With DFT (r2SCAN), we obtain for NiCo₂Nb (space group R-3m) a plasma frequency of 2.65 eV, a rms Fermi velocity of 2.60 ×10⁵ m/s, a resistivity times mean free path of 22.8 ×10⁻¹⁶ Ω m², a lowest plasma frequency of 2.39 eV, a highest plasma frequency of 2.76 eV and a resistivity times mean free path along best axis of 21.7 ×10⁻¹⁶ Ω m².
Calculations on Zr6InAl (space group P4/mmm) with DFT (r2SCAN) yield a plasma frequency of 3.34 eV, a rms Fermi velocity of 3.71 ×10⁵ m/s, a resistivity times mean free path of 16.8 ×10⁻¹⁶ Ω m², a lowest plasma frequency of 3.25 eV, a highest plasma frequency of 3.39 eV and a resistivity times mean free path along best axis of 16.4 ×10⁻¹⁶ Ω m².
With DFT (r2SCAN), we obtain for Rh₂Zr₃Si₃ (space group Cmcm) a plasma frequency of 3.00 eV, a rms Fermi velocity of 2.97 ×10⁵ m/s, a resistivity times mean free path of 18.2 ×10⁻¹⁶ Ω m², a lowest plasma frequency of 2.94 eV, a highest plasma frequency of 3.06 eV and a resistivity times mean free path along best axis of 16.7 ×10⁻¹⁶ Ω m².
Calculations on Ba3Mg3Ag8 (space group Immm) with DFT (r2SCAN) yield a plasma frequency of 3.60 eV, a rms Fermi velocity of 5.23 ×10⁵ m/s, a resistivity times mean free path of 21.6 ×10⁻¹⁶ Ω m², a lowest plasma frequency of 3.06 eV, a highest plasma frequency of 4.39 eV and a resistivity times mean free path along best axis of 15.3 ×10⁻¹⁶ Ω m².
Calculations on Al₄GaNi (space group I4₁/amd) with DFT (r2SCAN) yield a plasma frequency of 5.68 eV, a rms Fermi velocity of 9.33 ×10⁵ m/s, a resistivity times mean free path of 15.8 ×10⁻¹⁶ Ω m², a lowest plasma frequency of 5.64 eV, a highest plasma frequency of 5.75 eV and a resistivity times mean free path along best axis of 15.6 ×10⁻¹⁶ Ω m².
With DFT (r2SCAN), we obtain for Pt₄ZrLa₂Ge₃ (space group P-4m2) a plasma frequency of 3.00 eV, a rms Fermi velocity of 3.51 ×10⁵ m/s, a resistivity times mean free path of 21.3 ×10⁻¹⁶ Ω m², a lowest plasma frequency of 2.33 eV, a highest plasma frequency of 3.28 eV and a resistivity times mean free path along best axis of 18.2 ×10⁻¹⁶ Ω m².
With DFT (r2SCAN), we obtain for Al₂NiTi (space group P4/mmm) a plasma frequency of 3.82 eV, a rms Fermi velocity of 4.23 ×10⁵ m/s, a resistivity times mean free path of 15.4 ×10⁻¹⁶ Ω m², a lowest plasma frequency of 2.71 eV, a highest plasma frequency of 4.27 eV and a resistivity times mean free path along best axis of 12.8 ×10⁻¹⁶ Ω m².
Calculations on Al₂Zn (space group P-3m1) with DFT (r2SCAN) yield a plasma frequency of 11.09 eV, a rms Fermi velocity of 14.6 ×10⁵ m/s, a resistivity times mean free path of 6.15 ×10⁻¹⁶ Ω m², a lowest plasma frequency of 10.83 eV, a highest plasma frequency of 11.57 eV and a resistivity times mean free path along best axis of 5.79 ×10⁻¹⁶ Ω m².
Calculations on In₄Pt₂LaCa (space group Amm2) with DFT (r2SCAN) yield a plasma frequency of 3.74 eV, a rms Fermi velocity of 5.09 ×10⁵ m/s, a resistivity times mean free path of 19.7 ×10⁻¹⁶ Ω m², a lowest plasma frequency of 3.55 eV, a highest plasma frequency of 3.92 eV and a resistivity times mean free path along best axis of 17.9 ×10⁻¹⁶ Ω m².
Calculations on AgZn2Ga (space group R3m) with DFT (r2SCAN) yield a plasma frequency of 8.60 eV, a rms Fermi velocity of 12.8 ×10⁵ m/s, a resistivity times mean free path of 8.91 ×10⁻¹⁶ Ω m², a lowest plasma frequency of 8.08 eV, a highest plasma frequency of 8.85 eV and a resistivity times mean free path along best axis of 8.35 ×10⁻¹⁶ Ω m².
With DFT (r2SCAN), we obtain for Al₂Co₁₅Pr₂ (space group R-3m) a plasma frequency of 3.22 eV, a rms Fermi velocity of 2.81 ×10⁵ m/s, a resistivity times mean free path of 17.9 ×10⁻¹⁶ Ω m², a lowest plasma frequency of 3.11 eV, a highest plasma frequency of 3.43 eV and a resistivity times mean free path along best axis of 17.9 ×10⁻¹⁶ Ω m².
With DFT (r2SCAN), we obtain for platinum diselenide (space group Cmcm) a plasma frequency of 5.85 eV, a rms Fermi velocity of 9.48 ×10⁵ m/s, a resistivity times mean free path of 14.3 ×10⁻¹⁶ Ω m², a lowest plasma frequency of 1.43 eV, a highest plasma frequency of 9.91 eV and a resistivity times mean free path along best axis of 5.08 ×10⁻¹⁶ Ω m². When PtSe2 (P-3m1) is measured, the plasma energy is 1.09 eV (in the basal plane, 10 K, Drude-Lorentz fit to infrared conductivity).